tetragonal Sr-Rh-Ir-Sn compound Sr2Rh4IrSn3 in #115
functional: r2SCAN meta-GGA
B_0: 110 GPa

orthorhombic zirconium tin germanide Zr2SnGe3 in #51
functional: r2SCAN meta-GGA
B_0: 110 GPa

triclinic FeGeF6 in #2
functional: r2SCAN+U
B_0: 32 GPa

orthorhombic chromium disilicide (CrSi2) in #70
functional: DFT-LDA
B_0: 219 GPa
expt.: CrSi2 (P6222): bulk modulus = 172 GPa (single crystal)